Formula	Symmetry	Case	Functional	Volume [A^3/atom]	experimental value
orthorhombic palladium disulfide	Pbca, #61	-	HSE06	22.1	volume = 18.99 Å³/atom (diffraction)
monoclinic Mn3GeO8	Pm, #6	-	HSE06	9.9	-
orthorhombic Nb3TiN3	Immm, #71	-	PBEsol	11.4	-
FrNbBr6	C2/c	-	r2SCAN+rVV10	33.1	-
ZnV2O4	I41/a	-	r2SCAN+U	10.6	ZnV2O4 (Fd-3m): volume = 10.62 Å³/atom (diffraction)
tetragonal Sc4NiIr2	I4/mmm, #139	-	r²SCAN	18.0	-
Ca3Rh2Bi3	Cmcm	-	r2SCAN+rVV10	25.1	-
orthorhombic Ca2CoO3	Immm, #71	-	CHGNet 0.3.0 (machine-learned potential)	12.8	Ca2CoO3 (Cm): volume = 19.71 Å³/atom (diffraction)
LaCo4Sb12	Im-3	-	r²SCAN	22.8	-
tetragonal ordered Ga0.5Al0.5N	P4/nmm, #129	at 5 gigapascals	SCAN	8.6	-
cubic monocalcium silicate perovskite	-	-1.5% biaxial strain parallel to (001)	WC	9.1	unstrained CaSiO3 (P-1): volume = 13.36 Å³/atom (diffraction)
trigonal cadmium diphosphide (CdP2)	P-3m1, #164	-	r2SCAN+D4	21.7	CdP2 (Pna21): volume = 23.07 Å³/atom (diffraction)
cubic ZrPdCuSn	F-43m, #216	-	PBEsol	16.9	-
orthorhombic Zn3BeO4	Pmn21, #31	-	r2SCAN+rVV10	10.3	-
rhombohedral Sc4PdPt2Ga	R-3m, #166	ε_[0001] = +0.75%, uniaxial	PBEsol	17.6	-
tetragonal CrHfPt6	P4/mmm, #123	-	LDA	14.9	-
KGeF6	R-3m	-	r²SCAN	14.0	-
Hg2Zn3Se3Te2	Cm	-	HSE06	27.8	-
monoclinic PbSn5Te6	C2/m, #12	-	HSEsol	31.4	-
orthorhombic CaYZn2Ga4	Amm2, #38	-	PBEsol	18.5	-
monoclinic Sr2TiO(PO4)2	Cc, #9	-	r²SCAN	12.2	-
orthorhombic ErNiB4	Pbam, #55	-	r²SCAN	9.4	ErNiB4 (I4/mmm): volume = 9.97 Å³/atom (diffraction)
C15 NbCr2	Fd-3m, #227	+0.5% biaxial strain parallel to (001)	HISS	13.3	unstrained NbCr2 (Fd-3m): volume = 14.13 Å³/atom (diffraction)
Mo2Rh3Pt3	Pm	-	r²SCAN	14.6	-